Simulation summary

Q: What does r2SCAN+SOC give for holes in Be2(BO3)(OH)·H2O (space group P1) (remark: The holes are so heavy that they may hop rather than move in bands, which the calculation assumes)?
A: The Seebeck coefficient at room temperature and a carrier concentration of 1e+18 cm⁻³ is 754 μV K⁻¹, the Seebeck coefficient at room temperature and a carrier concentration of 1e+19 cm⁻³ is 556 μV K⁻¹, the Seebeck coefficient at room temperature and a carrier concentration of 1e+20 cm⁻³ is 361 μV K⁻¹ and the Seebeck coefficient at room temperature and a carrier concentration of 1e+21 cm⁻³ is 188 μV K⁻¹.

Q: What does r2SCAN+D4 give for a (100)-oriented ordered Na₀.₈Li₀.₂I surface (space group Immm) (6.7 Å thick film)?
A: The surface energy σ is 0.28 J/m2.

Q: What does r2SCAN+rVV10 give for a (101)-oriented Bi₃SbS₆ surface (space group P2₁/m)?
A: The surface energy σ is 0.34 J/m2.

Q: What does r2SCAN+D4 give for O (space group P4₂/mnm) (at a pressure of 6 GPa)?
A: The net spin moment is 1.00 μB per atom.

Q: What does G0W0+BSE give for BaSrYAsO₆ (space group F-43m)?
A: The EB of the lowest-lying direct exciton is 0.560 eV and the BSE refractive index at 589 nm is 2.021.

Task: estimate the r2SCAN result for Cu₂PdAlSe₄ (space group I-42m).
Answer: mean Cu Bader volume 14.5 Å^3, mean Pd Bader volume 21.3 Å^3, mean Al Bader volume 6.5 Å^3 and mean Se Bader volume 28.9 Å^3

Task: estimate the r2SCAN+U and HSE06 result for SrLaMnNbO₆ (space group Pc) (remark: signs depend on the cell's orientation).
Answer: piezoelectric coefficient e31 0.00 C m⁻², piezoelectric coefficient e32 -0.16 C m⁻², piezoelectric coefficient e33 -0.51 C m⁻² and piezoelectric coefficient e35 -0.03 C m⁻²

Q: What does PET-MAD-S 1.6 (machine-learned potential) give for ordered Ti₁.₅Zr₁.₅Au (space group R32)?
A: The modulus of rigidity (Hill average) is 55.36 GPa, the Young's modulus (Voigt–Reuss–Hill average) is 143.8 GPa, the second-order elastic constant C11 is 190.8 GPa, the second-order elastic constant C12 is 80.74 GPa, the second-order elastic constant C13 is 86.98 GPa and the second-order elastic constant C33 is 182.6 GPa.

Task: estimate the r2SCAN shifted to the HSE06 gap+SOC result for CsBiBeS₃ (space group P2₁/m).
Answer: calculated onset–gap separation (E_onset − E_gap) 0.14 eV, threshold energy for direct absorption of 10 per micrometer 2.37 eV, direct optical absorption coefficient α at λ = 589 nm 0.00 per μm and η_max of an ideal 0.5 μm thick solar cell (direct transitions only) 17.3 %

Task: estimate the r2SCAN+rVV10 result for Rb₂CaCu₂Cl₆ (space group C2/m).
Answer: volume 27.0 Å³ per atom

Task: estimate the HSE06 result for ordered Pd₄Te₀.₅S₀.₅ (space group P-4) ((001) in-plane biaxial strain of -1.6%).
Answer: calculated band-gap energy 0.00 eV

Task: estimate the r2SCAN result for Rb₃YCl₆ (space group R-3).
Answer: conduction-band effective mass 0.65 mₑ

Q: What does r2SCAN give for Y4Rh3 (space group R-3m) (remark: metallic, and in good metals electrons carry most of the heat)?
A: The Pugh's ratio B/G is 2.73, the vl is 4.39 km/s, the speed of sound (transverse waves) is 2.18 km/s, the Debye sound velocity vD is 2.45 km/s, the Debye temperature is 258 K and the minimum lattice thermal conductivity κ_min is 0.61 W/mK.

Q: What does r2SCAN+rVV10 with HSE06 band edges give for Ia-3 Tm2O3(110) on Pm-3m Sr3BiN(110) (remark: 4f levels left out)?
A: The VBM of Tm₂O₃ relative to Sr₃BiN is -4.34 eV and the CBM of Tm₂O₃ relative to Sr₃BiN is 0.58 eV.

Q: What does HSE06+SOC give for electrons in BaCu2SiS4 (space group I222)?
A: The Seebeck coefficient at 600 K and a carrier concentration of 1e+18 cm⁻³ is -484 μV K⁻¹, the Seebeck coefficient at 600 K and a carrier concentration of 1e+19 cm⁻³ is -290 μV K⁻¹, the Seebeck coefficient at 600 K and a carrier concentration of 1e+20 cm⁻³ is -124 μV K⁻¹ and the Seebeck coefficient at 600 K and a carrier concentration of 1e+21 cm⁻³ is -55 μV K⁻¹.

Q: What does r2SCAN+rVV10 give for CsGaTe₂ (space group C2/c)?
A: The elastic tensor component C44 is 5.7 GPa, the elastic tensor component C55 is 5.7 GPa, the elastic tensor component C66 is 20.7 GPa, the elastic tensor component C15 is 0.1 GPa, the elastic tensor component C25 is 0.1 GPa and the elastic tensor component C35 is 0.1 GPa.

Task: estimate the r2SCAN result for Mg₂PtAl₃ (space group P6₃/mmc).
Answer: Pt 5d orbital occupancy per atom 9.1, occupied Pt 5d band center relative to the Fermi level -4.30 eV, Al 3p orbital occupancy per atom 2.8 and occupied Al 3p band center relative to the Fermi level -3.83 eV

Task: estimate the r2SCAN result for β-MgMoO₄.
Answer: formation enthalpy -2.49 eV atom⁻¹
When MgMoO4 (C2/m) is measured, the formation enthalpy is -1400 kJ/mol (298 K, Kubaschewski's thermochemical tables).

Q: What does HSE06 give for LiGaS₂ (space group Pna2₁)?
A: The calculated band-gap energy is 4.25 eV.
When it is measured, the optical gap is 4.02 eV (at 80 K, from a Tauc plot of absorption, on a single crystal).

Task: estimate the r2SCAN result for Mo2P (space group P21/m).
Answer: incompressibility 245 GPa

Q: What does r2SCAN give for SrScIrO₆ (space group P312) (remark: metallic, and in good metals electrons carry most of the heat)?
A: The Pugh's ratio B/G is 2.41, the vl is 5.14 km/s, the speed of sound (transverse waves) is 2.65 km/s, the Debye sound velocity vD is 2.97 km/s, the Debye temperature is 365 K and the minimum lattice thermal conductivity κ_min is 0.99 W/mK.

Task: estimate the r2SCAN+rVV10 result for amorphous Ge28Si24As8Se40 (remark: a learned potential made the glass).
Answer: ion-clamped dielectric constant 10.6 and ε(0) 14.8

Q: What does r2SCAN give for Ba₂Ag₂TeSeF₂ (space group P4mm)?
A: The ∂Eg/∂p is 61.2 meV/GPa, the calculated ∂Eg/∂(ln V) is -2.95 eV, the calculated V(∂Eg^dir/∂V) is -2.95 eV and the bulk modulus under hydrostatic loading is 48.2 GPa.

Q: What does r2SCAN give for Sc₅InN₆ (space group P2/m)?
A: The calculated minimum direct band gap is 0.917 eV.